DFT results

Li2MgCrF6 (P1); hybrid DFT (HSE06); computed least direct gap: 4.46 eV
Sn3(PO4)F3 (R3); hybrid DFT (HSE06); computed least direct gap: 5.05 eV; computed band gap with spin-orbit coupling: 4.90 eV; density: 4.17 g/cm³; energy above competing phases: -5 meV/atom; vs lab value: band gap = 4.31 eV (powder, 295 K, diffuse reflectance), optical gap = 4.31 eV (at room temperature, by diffuse reflectance, on a powder)
MnPt2O6 (P-31m); DFT (r2SCAN); computed least direct gap: 0.57 eV; computed band gap with spin-orbit coupling: 0.30 eV
Sc2IrO6 (P4_2/mnm); hybrid DFT (HSE06); computed least direct gap: 1.58 eV
PbZnTi2O6 (C2/c); hybrid DFT (HSE06); computed least direct gap: 4.09 eV; computed band gap with spin-orbit coupling: 3.83 eV; computed least direct gap with spin-orbit coupling: 3.93 eV
MgV2O4 (Cm); hybrid DFT (HSE06); computed least direct gap: 2.92 eV
RhTaO4 (I4_1md); hybrid DFT (HSE06); computed least direct gap: 2.75 eV
ZnGa2Br8 (C2/m); hybrid DFT (HSE06); computed least direct gap: 4.19 eV; computed band gap with spin-orbit coupling: 4.07 eV
BaNbF6 (R-3m); DFT (r2SCAN); computed least direct gap: 0.84 eV
RbAgMg2F6 (P4/mmm); hybrid DFT (HSE06); computed least direct gap: 5.57 eV; computed band gap with spin-orbit coupling: 5.23 eV; computed least direct gap with spin-orbit coupling: 5.39 eV
SrSnF4 (P4/mmm); DFT (r2SCAN); computed least direct gap: 4.47 eV; computed band gap with spin-orbit coupling: 3.30 eV
SrB2S4 (P2_1/c); hybrid DFT (HSE06); computed least direct gap: 3.82 eV; computed band gap with spin-orbit coupling: 3.82 eV